Calculated properties

Task: estimate the GGA-PBE result for NaB15 (Imma).
Answer: a 5.845 Å, b-axis length 10.296 Å and lattice parameter c 8.413 Å
When it is measured, a = 5.847, b = 10.298, c = 8.415 Å (diffraction, on the paper's own axes).

Task: estimate the r2SCAN meta-GGA result for BaBiPO6 (P312).
Answer: a 5.157 Å, lattice parameter c 5.720 Å, volumetric mass density 5.967 g/cc and mean nearest-neighbour (NN) spacing 1.881 Å

Task: estimate the r2SCAN meta-GGA result for BaMgZrSe4 (P4/nbm) (+2.4% biaxial strain in the (001) plane).
Answer: a 8.478 Å, lattice parameter c 6.609 Å, volumetric mass density 3.976 g/cc, mean nearest-neighbour (NN) spacing 2.691 Å, minimum first-shell coordination distance d_min of Mg 2.627 Å and longest Mg bond length in the first coordination shell 2.627 Å

Task: estimate the optB86b-vdW result for Pb2Nb2O3(SeO3)4 (C2/c).
Answer: a 26.694 Å, b-axis length 7.027 Å, lattice parameter c 7.691 Å and lattice angle β 94.01 degrees